Q: What does r²SCAN give for CeHf3O8 [P-1]?
A: The phonon entropy Sph(50 K) is 18 J/(mol K), the phonon entropy Sph(100 K) is 64 J/(mol K), the phonon entropy Sph(200 K) is 161 J/(mol K), the phonon entropy Sph(298 K) is 245 J/(mol K), the phonon entropy Sph(600 K) is 427 J/(mol K) and the phonon entropy Sph(1000 K) is 574 J/(mol K).

Task: estimate the r²SCAN+U result for V4ZnMgO10 [Amm2, no. 38].
Answer: phonon entropy Sph(50 K) 18 J/(mol K), phonon entropy Sph(100 K) 69 J/(mol K), phonon entropy Sph(200 K) 186 J/(mol K), phonon entropy Sph(298 K) 290 J/(mol K), phonon entropy Sph(600 K) 520 J/(mol K) and phonon entropy Sph(1000 K) 712 J/(mol K)

Q: What does r²SCAN give for Ti2BaO5 [C2, no. 5]?
A: The phonon entropy Sph(50 K) is 10.4 J/(mol K), the phonon entropy Sph(100 K) is 39.2 J/(mol K), the phonon entropy Sph(200 K) is 104.0 J/(mol K), the phonon entropy Sph(298 K) is 159.2 J/(mol K), the phonon entropy Sph(600 K) is 279.2 J/(mol K) and the phonon entropy Sph(1000 K) is 376.8 J/(mol K).

Task: estimate the r²SCAN result for iron pyrite (FeS2).
Answer: phonon entropy Sph(50 K) 0.9 J/(mol K), phonon entropy Sph(100 K) 6.6 J/(mol K), phonon entropy Sph(200 K) 29.7 J/(mol K), phonon entropy Sph(298 K) 51.6 J/(mol K), phonon entropy Sph(600 K) 98.1 J/(mol K) and phonon entropy Sph(1000 K) 135.0 J/(mol K)
In experiments on FeS2 (Pa-3), the standard entropy is 53 J/(mol K) (β, cubic).

Task: estimate the r²SCAN result for tetragonal Mn3Ge [I4/mmm, no. 139].
Answer: phonon entropy Sph(50 K) 5.2 J/(mol K), phonon entropy Sph(100 K) 28.4 J/(mol K), phonon entropy Sph(200 K) 76.8 J/(mol K), phonon entropy Sph(298 K) 112.4 J/(mol K), phonon entropy Sph(600 K) 179.2 J/(mol K) and phonon entropy Sph(1000 K) 229.2 J/(mol K)

Task: estimate the r²SCAN result for alpha-GaO2H.
Answer: phonon entropy Sph(50 K) 1.6 J/(mol K), phonon entropy Sph(100 K) 9.2 J/(mol K), phonon entropy Sph(200 K) 30.0 J/(mol K), phonon entropy Sph(298 K) 50.4 J/(mol K), phonon entropy Sph(600 K) 99.6 J/(mol K) and phonon entropy Sph(1000 K) 142.4 J/(mol K)
When it is measured, the standard entropy is 51.6 J/(mol K) (298.15 K, low-temperature heat capacity calorimetry).

Q: What does r²SCAN give for PrRuSi2 [P21/m]?
A: The phonon entropy Sph(50 K) is 8.0 J/(mol K), the phonon entropy Sph(100 K) is 30.8 J/(mol K), the phonon entropy Sph(200 K) is 75.6 J/(mol K), the phonon entropy Sph(298 K) is 109.6 J/(mol K), the phonon entropy Sph(600 K) is 174.8 J/(mol K) and the phonon entropy Sph(1000 K) is 224.8 J/(mol K).

Task: estimate the r²SCAN+U result for MnSnO3 [R3c].
Answer: phonon entropy Sph(50 K) 4.5 J/(mol K), phonon entropy Sph(100 K) 22.0 J/(mol K), phonon entropy Sph(200 K) 63.0 J/(mol K), phonon entropy Sph(298 K) 98.5 J/(mol K), phonon entropy Sph(600 K) 174.5 J/(mol K) and phonon entropy Sph(1000 K) 235.5 J/(mol K)

Task: estimate the r²SCAN result for CaCs2H4 [I4/mmm, no. 139].
Answer: phonon entropy Sph(50 K) 37.8 J/(mol K), phonon entropy Sph(100 K) 77.7 J/(mol K), phonon entropy Sph(200 K) 133.7 J/(mol K), phonon entropy Sph(298 K) 177.1 J/(mol K), phonon entropy Sph(600 K) 273.7 J/(mol K) and phonon entropy Sph(1000 K) 356.3 J/(mol K)

Q: What does r²SCAN give for PbFCl-type NdSF?
A: The phonon entropy Sph(50 K) is 5.7 J/(mol K), the phonon entropy Sph(100 K) is 23.1 J/(mol K), the phonon entropy Sph(200 K) is 57.9 J/(mol K), the phonon entropy Sph(298 K) is 84.0 J/(mol K), the phonon entropy Sph(600 K) is 133.5 J/(mol K) and the phonon entropy Sph(1000 K) is 171.3 J/(mol K).

Task: estimate the r²SCAN+U result for CrFeCoO4 [Imma, no. 74].
Answer: phonon entropy Sph(50 K) 3.5 J/(mol K), phonon entropy Sph(100 K) 19.6 J/(mol K), phonon entropy Sph(200 K) 68.6 J/(mol K), phonon entropy Sph(298 K) 114.8 J/(mol K), phonon entropy Sph(600 K) 219.1 J/(mol K) and phonon entropy Sph(1000 K) 303.8 J/(mol K)

Task: estimate the r²SCAN+rVV10 result for BaCu2Te2 [Pnma].
Answer: phonon entropy Sph(50 K) 40.0 J/(mol K), phonon entropy Sph(100 K) 99.0 J/(mol K), phonon entropy Sph(200 K) 177.0 J/(mol K), phonon entropy Sph(298 K) 225.0 J/(mol K), phonon entropy Sph(600 K) 311.0 J/(mol K) and phonon entropy Sph(1000 K) 374.5 J/(mol K)